1. Rh6BaSi4 (space group P-6m2): r2SCAN imaginary part of the dielectric constant due to interband transitions at 0.5 eV 27, imaginary part of the dielectric constant due to interband transitions at 0.75 eV 34, imaginary part of the dielectric constant due to interband transitions at 1 eV 34, imaginary part of the dielectric constant due to interband transitions at 1.25 eV 28, imaginary part of the dielectric constant due to interband transitions at 1.5 eV 25, imaginary part of the dielectric constant due to interband transitions at 2 eV 26
2. LaFe4P12 (space group Im-3): r²SCAN+DMFT at 600 K with a fixed double counting magnetic-ion share of the DMFT DOS at the gap edge where that share is smaller (0 if gapless or if a wide band sets the gap) 0.00 %
3. Ga5Ni2RuTi2 (space group P4/mmm): PET-OMat-S (machine-learned potential) E_form -0.39 eV atom⁻¹
4. VO(HPO4)·2H2O (space group P21/c): r²SCAN+U+rVV10 volume 9.0 A^3/atom; vs measured: volume 9.51 Å³/atom (diffraction)
5. Zr3Ru4Ge4 (space group Immm): EV93 N(E) within ~0.4 eV of EF 0.688 states/eV per atom
6. NdBi2O4I (space group P4/mmm), interstitial H, in the growth that favours it most: r²SCAN with HSE06 band edges defect formation energy at the valence band maximum (q = +1) -0.76 eV, defect formation energy at the valence band maximum (q = 0) 1.28 eV, defect formation energy at the valence band maximum (q = -1) 3.50 eV
7. R-3c GaF3 (11-20) with a P4/mmm TiAlN2 (001) [rock salt (100)] overlayer: r²SCAN+rVV10 minimum atom–atom distance between film and substrate 1.75 Å, interface dipole Δ -3.59 eV
8. In0.25Al0.1875Ga0.5625N/In0.125Ga0.875N on GaN(0001): HSE06 + SOC ΔEc (In0.125Ga0.875N relative to In0.25Al0.1875Ga0.5625N) 0.111 eV, calculated bandgap of In0.25Al0.1875Ga0.5625N 2.68 eV, calculated bandgap of In0.125Ga0.875N 2.75 eV
9. ordered Ga0.25Al1.75O3 (space group R-3), Dy_Ga, defect formation energy minimized over growth conditions: r²SCAN with HSE06 band edges defect formation energy at the valence band maximum (q = +1) 1.49 eV, defect formation energy at the valence band maximum (q = 0) 2.66 eV, defect formation energy at the valence band maximum (q = -1) 10.04 eV, defect formation energy at the valence band maximum (q = -2) 16.74 eV
10. MnTlNaCl5 (space group C2/c): r²SCAN+U+rVV10 absolute difference between majority- and minority-spin VBM energies 0.20 eV, E_CBM(opposite spin) − E_CBM 2.87 eV
11. Tl2RbAsBr6 (space group R-3): r²SCAN+rVV10 average QTAIM charge of Rb 0.84 e, average QTAIM charge of Tl 0.70 e, average QTAIM charge of As 1.09 e, average QTAIM charge of Br -0.56 e
12. Dy2S3 (space group R-3c): r2SCAN (remark: 4f moments left out) net spin moment 0.00 μ_B/atom
13. PdSnSe4 (space group C2/m): r²SCAN + SOC (remark: The undoped crystal's own electrons and holes change the coefficient by 10 μV/K or more up to 10¹⁹ per cm³ at 300 K, up to 10¹⁹ at 600 K and up to 10²⁰ at 900 K, and the second set's often at heavier doping and lower temperature too. Those values, of which some even have their sign reversed, hang on the gap, and on giving electrons and holes the same relaxation time. r2SCAN usually makes a gap too narrow. HSE06 gives these bands a gap of 0.32 eV) relaxation-time-normalized conductivity at 300 K (undoped, third-highest principal value) 0.16 ×10¹⁸ per Ω m s, relaxation-time-normalized conductivity at 600 K (undoped, third-highest principal value) 1.1 ×10¹⁸ per Ω m s, relaxation-time-normalized conductivity at 900 K (undoped, third-highest principal value) 2.9 ×10¹⁸ per Ω m s
14. C34H28O2 (space group P-1): r²SCAN+rVV10 energy spacing of the two uppermost valence bands 0.11 eV
15. Ca3SiO (space group Imma), B on Si's site: r²SCAN with HSE06 band edges number of unpaired spins in charge state 0 1, number of unpaired spins in charge state -1 0.00
16. Au5Cr (space group Cmmm), in the unit cell of WAu5: r2SCAN frequency of the lowest Γ-point optical mode (negative values denote imaginary frequencies) 53.96 cm-1